Computed values

[r2SCAN] Ta3Cr8Ga (P3m1) (remark: metallic, and in good metals electrons carry most of the heat): B/G = 2.68, longitudinal elastic wave velocity (vl) = 5.85 km/s, speed of sound (transverse waves) = 2.92 km/s, Debye sound velocity vD = 3.28 km/s, Debye temperature TD = 411 K, κ_min = 1.2 W/m-K
[r2SCAN] Ga7Ti3 (C2/m, #12): bare Drude plasma energy = 3.77 eV, unscreened plasma energy (minimum over polarisation directions) = 3.46 eV, lowest plasmon energy = 15.27 eV, solar absorptance of an opaque sample = 43 %, T_vis of a 10 nm film = 19 %, width of the hyperbolic region = 0.00 eV
[r2SCAN] Sn2AlIn2Mg (Ibam, #72) (remark: doubtful): density of states within about 0.4 eV of the Fermi energy = 0.302 states/eV per atom
[r2SCANh] ordered Mg0.5Zn0.5SnS3O12 (R3, #146): E_form = -1.64 eV/atom
[r2SCAN] La2TeO5 (P21/c, #14): number of electrons in occupied 5d states per La atom = 1.1, occupied La 5d band centre relative to the VBM = -2.87 eV, number of electrons in occupied 4f states per La atom = 0.2, occupied La 4f band centre relative to the VBM = -1.96 eV, number of electrons in occupied 5s states per Te atom = 1.4, occupied Te 5s band centre relative to the VBM = -8.41 eV
[r2SCAN+rVV10] C10H9ClN2O4 (P21, #4): electron effective mass along a = 17 m_e, b-axis electron effective mass = 19 m_e
[PBEsol] ordered MgYCuAs1.5P0.5 (Cm, #8): transverse sound velocity vt of the polycrystalline aggregate = 2.936 km/s, Debye temperature ΘD from the average sound velocity = 360.6 K
[r2SCAN+rVV10] HgGeS (Pmmn, #59): mean Bader basin volume V_Bader of Hg = 29.5 Å^3, mean Bader basin volume V_Bader of Ge = 17.2 Å^3, mean Bader basin volume V_Bader of S = 24.6 Å^3
[rVV10] Zn2MgCl6 (C2/m, #12), on the lattice of MgMn2Cl6: bulk modulus B0 = 22 GPa
[r2SCAN] In6Rh4La (I-42m, #121): density of states at the Fermi level = 0.52 per eV per atom
[HSE06] InCu2Se3 (Cc, #9): theoretical bandgap energy = 0.00 eV
[r2SCAN] Al6Sr2Ba (P6/mmm, #191): R(450 nm) = 50 %, R(550 nm) = 31 %, R(633 nm) = 37 %, R(650 nm) = 42 %
[r2SCAN with HSE06 band edges] indium(III) nitride, interstitial indium (In_i), in equilibrium with the phases into which the crystal would decompose (remark: further charges may be stable): formation energy at the VBM for charge state +1 = 2.12 eV, formation energy at the VBM for charge state 0 = 2.79 eV
[r2SCAN] stannite CZGSe (I-42m, #121): thermal expansion coefficient along the a axis at 300 K = 8.7 ×10⁻⁶ K⁻¹, thermal expansion coefficient along the b axis at 300 K = 8.7 ×10⁻⁶ K⁻¹, linear thermal expansion coefficient along the c axis at 300 K = 12.8 ×10⁻⁶ K⁻¹
[r2SCAN] CaAg2InS4 (I-42m): stiffness coefficient c11 = 120 GPa, stiffness coefficient c12 = 63.1 GPa, stiffness coefficient c13 = 22.5 GPa, stiffness coefficient c33 = 80.1 GPa, stiffness coefficient c44 = 6.3 GPa, stiffness coefficient c66 = 16.9 GPa
[r2SCAN] IrCrHf2 (Fm-3m, #225): Js = 0.15 T, spin polarization ratio at the Fermi level = -84 %
[r2SCAN] Ba3Te2O9 (R-3c, #167), at 300 K: κ_lat = 1.0 W/m-K, lattice contribution to thermal conductivity in the isotopically pure limit = 1.0 W/m-K, lattice thermal conductivity of a polycrystal with 100 nm grains = 0.97 W/m-K, phonon thermal diffusivity Dph = 0.47 mm²/s, isochoric volumetric heat capacity = 2.15 MJ/(m³ K), anharmonic linewidth/frequency (heat-capacity-weighted, %) = 4.1
[r2SCAN with spin–orbit coupling] In2ZnAg2S5 (Cm, #8): band gap Eg including spin-orbit coupling (r2SCAN) = 0.60 eV
[r2SCAN] TiSn2O4 (P42/mbc): electron Fröhlich coupling constant = 3.00, stabilisation energy of the electron polaron = 155 meV, polaronic electron mass = 3.1 m_e, αh = 2.40, hole polaron binding energy = 124 meV, polaron mass for holes = 1.6 m_e
[r2SCAN] VCaO2 (R-3m, #166): highest magnetic moment on any atom = 2.12 μB, Js = 0.00 T, energy of the lowest non-ferromagnetic order relative to the ferromagnetic state = -176 meV per magnetic atom
[r2SCAN] Sr2Cu4SbAs3 (P-4m2): mean Bader basin volume V_Bader of Sr = 18.3 Å^3, mean Bader basin volume V_Bader of Cu = 15.1 Å^3, mean Bader basin volume V_Bader of Sb = 25.7 Å^3, mean Bader basin volume V_Bader of As = 24.3 Å^3
[HSE06] ThLi2K2S4 (C2/m, #12), (010) face, 8.2 Å film: theoretical bandgap energy = 2.45 eV
[HSE06] Sr2NaNSe (P4/mmm, #123): theoretical bandgap energy = 0.88 eV
[r2SCAN] SC16 gallium(III) arsenide (Pa-3, #205): volume-normalised absorption cross-section of a small spherical particle in water over 400–700 nm = 5.0 μm²/μm³, volume-normalised absorption cross-section of a small spherical particle in water over 700–1350 nm = 0.99 μm²/μm³
[PBEsol+DMFT at 600 K with a fixed double counting] AlNb3C (Cmcm, #63): DMFT magnetic-ion character of the band-edge states (lesser of the two edge values, 0 if there is no gap or a broad band defines it) = 0.00 %
[PBEsol] In3AsS3 (Cm, #8), -2.25% biaxial strain in the (010) plane: atomic volume = 26.3 Å³ per atom
[r2SCAN] yttrium oxytungstate (P212121, #19): mean polar LO phonon energy = 60 meV
[rVV10] L12 Pt3Ag (Pm-3m): atomic volume = 16.5 Å³ per atom; vs observed: volume = 14.83 Å³/atom (diffraction)
[r2SCAN+rVV10 with HSE06 band edges] orthorhombic In4Se3(010) with a cubic ErSb(100) overlayer (remark: this method failed a lab check: a barrier's change between two metals on one substrate; 4f levels left out): barrier height ΦBn = 0.152 eV, barrier height ΦBp = 0.471 eV
[PBEsol] Ge5SiC (Imm2): E_form = 0.31 eV/atom
[r2SCAN] Co7Mn2Y3 (R-3m, #166): G = 36.3 GPa, Young's modulus E = 98.9 GPa, Poisson's ratio = 0.36, mass density = 7.20 g/cm^3, bulk modulus = 118 GPa, elastic anisotropy (universal index) = 1.5
[r2SCAN+rVV10 shifted to the HSE06 gap] BiBa4PO (I4mm, #107): RI (long-wavelength limit) = 2.83, high-frequency relative permittivity = 8.00, index of refraction at 589 nm = 3.36, double refraction at long wavelengths = 0.052, birefringence at 589 nm = 0.353, direct optical absorption onset E_onset at 1 μm⁻¹ = 1.14 eV